DFT results

- C15 lanthanum dialuminide: LDA calculated bandgap 0.0 eV [measured: band gap = 0 eV (a metal, no gap)]
- β-copper(I) tetraiodomercurate(II): HSE06 calculated bandgap 1.8 eV [measured: Cu2HgI4 (I-42m): band gap = 1.96 eV (film, optical measurement)]